{"formula": "ordered SnTe₀.₂₅Se₀.₇₅", "sg": "Pm", "xc": "r2SCAN+rVV10", "optical dielectric constant (real part, 633 nm)": 11, "imaginary part of the dielectric function at 633 nm": 48}
{"formula": "Y10NiSi5", "sg": "Fmm2", "xc": "DFT-r2SCAN", "first-neighbor distance r(Ni–Si) [Å]": 2.46, "distance between nearest silicon atoms [Å]": 2.51, "first-neighbor distance r(Y–Ni) [Å]": 2.80, "first-neighbor distance r(Y–Si) [Å]": 2.96}
{"formula": "BaSr3Bi2O", "sg": "I4mm", "xc": "r2SCAN+rVV10 and r2SCAN", "longitudinal e_max [C/m2]": 1.04, "largest longitudinal piezoelectric modulus d [pC/N]": 22.6, "maximum shear piezoelectric coefficient d [pC/N]": 22.5, "unsigned hydrostatic piezo coefficient dh [pC/N]": 11.8, "max. longitudinal piezo voltage constant g [mV m/N]": 131, "(k_t²)_max [%]": 11.5}
{"formula": "chalcopyrite-type LiPN₂", "xc": "DFT-r2SCAN", "K/G": 1.36, "longitudinal sound velocity [km/s]": 9.90, "transverse sound velocity [km/s]": 6.03, "Debye-averaged speed of sound [km/s]": 6.67, "T_Debye [K]": 944, "minimum phonon thermal conductivity [W m⁻¹ K⁻¹]": 2.8}
{"formula": "(100) RuPdAl₂ surface", "sg": "P4/mmm", "case": "2 Al termination above RuPd", "xc": "DFT-r2SCAN", "WF [eV]": 3.86}
{"formula": "Hg₃AsS₄Br", "sg": "P6₃mc", "xc": "OFR2", "volume per atom [A^3/atom]": 25.1}
{"formula": "MnSb(101̄1)/InSe(0001) (P6₃/mmc)", "xc": "r2SCAN+rVV10 with HSE06 band edges", "remark": "this method failed a lab check: a barrier's change between two metals on one substrate", "Schottky barrier Φn [eV]": 0.62, "Schottky barrier Φp [eV]": 0.51}
{"formula": "Ga₄AlBAs₆", "sg": "P3m1", "case": "+2% biaxial strain in the (11-20) plane", "xc": "DFT-PBEsol", "energy relative to the unstrained structure [meV/atom]": 8.143, "mean in-plane stress (negative in compression) [GPa]": 3.021}
{"formula": "NbCu3Se2S2", "sg": "Cmm2, #35", "case": "Tb atom occupying a Cu lattice site, 4c site at fractional coordinates (0.25, 0.25, 0.48), growth optimized for forming this defect", "xc": "r2SCAN with HSE06 band edges", "remark": "further charges may be stable", "formation energy at the VBM for charge state +2 [eV]": 1.23, "formation energy at the VBM for charge state +1 [eV]": 2.13, "formation energy at the VBM for charge state 0 [eV]": 3.79}
{"formula": "K₂NaCoH₆", "sg": "Fm3̄m", "xc": "DFT-r2SCAN", "ΔEf [eV per atom]": -0.30}
{"formula": "(010) Ti₄MnIn₂Ga surface", "sg": "Pmmm", "xc": "DFT-r2SCAN", "surface energy [J/m²]": 1.63}
{"formula": "rutile-type CaBr2", "sg": "P42/mnm", "xc": "r2SCAN+rVV10", "⟨V_Bader⟩(Ca) [Å³]": 13.8, "⟨V_Bader⟩(Br) [Å³]": 42.6}
{"formula": "Hf₂VNi", "sg": "P4/mmm", "xc": "r2SCAN+SOC", "V orbital moment for magnetization along the c axis [μ_B]": -0.097, "local orbital moment on V for spin quantisation along the a axis [μ_B]": -0.101, "local orbital moment on Ni for spin quantisation along the a axis [μ_B]": 0.022}
{"formula": "AgGaP₂S₆", "sg": "C2", "xc": "r2SCAN+rVV10 and r2SCAN", "mean energy of the longitudinal polar phonons [meV]": 27}
{"formula": "La4In2O", "sg": "I4/mmm", "xc": "SevenNet-0 (machine-learned potential)", "G_Hill [GPa]": 10.53, "polycrystalline Young's modulus (Hill) [GPa]": 29.61, "elastic constant C11 [GPa]": 101.9, "elastic constant C12 [GPa]": 55.39, "elastic constant C13 [GPa]": 32.32, "elastic constant C33 [GPa]": 59.13}
{"formula": "SrLaSeS", "sg": "R3m", "xc": "r2SCAN+rVV10", "compression modulus [GPa]": 64}
{"formula": "CdGe₂O₅", "sg": "P1̄", "xc": "DFT-r2SCAN", "remark": "without LO-TO splitting", "ω_max(Γ) [cm⁻¹]": 869}
{"formula": "LaGaTe₂", "sg": "P2₁/m", "xc": "HSEsol", "ε(0)": 28.7}
{"formula": "AgMnAs2O7", "sg": "C2", "xc": "r2SCAN+U", "elastic modulus c44 [GPa]": 21.5, "elastic modulus c55 [GPa]": 65.7, "elastic modulus c66 [GPa]": 15.3, "elastic modulus c15 [GPa]": -8.0, "elastic modulus c25 [GPa]": 27.0, "elastic modulus c35 [GPa]": 13.5}
{"formula": "HRhS2", "sg": "Pmn21", "case": "+1% biaxial strain in the (010) plane", "xc": "vdW-DF-cx", "volume per atom [A^3/atom]": 15.7}
{"formula": "Ca₄Zn₃F₁₄", "sg": "P6̄2m", "xc": "DFT-r2SCAN", "largest component of the Pockels tensor [pm/V]": 1.55, "maximum n³r [pm/V]": 5.69, "maximum n³r/ε with ε along the applied field [pm/V]": 0.37}
{"formula": "MgCr4Se8", "sg": "F-43m", "xc": "DFT-r2SCAN", "rms atomic displacement of magnesium per Cartesian direction at 298 K [Å]": 0.110, "rms atomic displacement of chromium per Cartesian direction at 298 K [Å]": 0.105, "rms atomic displacement of selenium per Cartesian direction at 298 K [Å]": 0.103}
{"formula": "(210) Cu₃AsS₄ surface", "sg": "Pmn2₁", "xc": "DFT-r2SCAN", "surface energy [J/m²]": 0.30}
{"formula": "AlN", "sg": "F4̄3m", "case": "at 12 GPa", "xc": "SevenNet-0 (machine-learned potential)", "volume per atom [A^3/atom]": 10.1, "experiment": "AlN (P63mc) at ambient pressure: volume 10.43 Å³/atom (diffraction)"}
{"formula": "Zr2Nb4Mn7", "sg": "R-3m", "xc": "DFT-PBEsol", "G [GPa]": 58, "elastic modulus (E) [GPa]": 159}
{"formula": "BaZnIn₂Sn", "sg": "Imm2", "xc": "DFT-r2SCAN", "elastic modulus c11 [GPa]": 62.5, "elastic modulus c12 [GPa]": 36.8, "elastic modulus c13 [GPa]": 31.0, "elastic modulus c22 [GPa]": 63.7, "elastic modulus c23 [GPa]": 31.4, "elastic modulus c33 [GPa]": 79.8}
{"formula": "LaIn₃Te₄", "sg": "R3̄m", "xc": "r2SCAN+rVV10", "reflectivity for light of wavelength 450 nm [%]": 50, "reflectivity for light of wavelength 550 nm [%]": 42, "reflectivity for light of wavelength 633 nm [%]": 38, "reflectivity for light of wavelength 650 nm [%]": 36}
{"formula": "Ca₃Mg₂In₄", "sg": "C2/m", "xc": "DFT-r2SCAN", "product of resistivity and electron mean free path along the least favourable axis [×10⁻¹⁶ Ω m²]": 44.2}
{"formula": "MgB₂C₂", "sg": "Cmce", "case": "interstitial hydrogen (Hᵢ), in the growth that favours it most", "xc": "r2SCAN with HSE06 band edges", "defect formation energy E^f for a mid-gap Fermi level [eV]": 1.38}
{"formula": "Ni₃InAl₂", "sg": "P4/mmm", "xc": "DFT-r2SCAN", "G [GPa]": 71.7, "elastic modulus (E) [GPa]": 187, "negative ratio of transverse to axial strain": 0.30, "density [g/cc]": 7.42, "modulus of hydrostatic compression [GPa]": 159, "universal anisotropy index A^U": 0.90}
{"formula": "Mg₂Si₂AsP₃", "sg": "C2", "case": "at 600 K", "xc": "DFT-r2SCAN", "κL along a in a single 100 nm grain [W m⁻¹ K⁻¹]": 4.7, "lattice contribution to the thermal conductivity along b within one grain of size 100 nm [W m⁻¹ K⁻¹]": 4.7, "lattice thermal conductivity along the c axis within a single 100 nm grain [W m⁻¹ K⁻¹]": 5.2}
{"formula": "ScIn₂Ga", "sg": "P4/mmm", "xc": "DFT-r2SCAN", "optical dielectric constant (real part, 633 nm)": -18, "imaginary part of the dielectric function at 633 nm": 32}